Calculated properties

compound  symmetry  method  result  experimental value
LaNiRh4Sn2  R-3m  r²SCAN  plasma energy 2.77 eV; root mean square (RMS) electron velocity on the Fermi surface 2.82 ×10⁵ m/s; ρ0λ product 19.8 ×10⁻¹⁶ Ω m²; ωp,min 1.39 eV; highest plasma frequency ωp in any direction 3.25 eV; resistivity–mean free path product along the best axis 14.7 ×10⁻¹⁶ Ω m²  -
CsCuHfSe₃  Cmcm, no. 63  HSE  calculated smallest direct gap 1.14 eV  band gap 1.2 eV (powder, diffuse reflectance)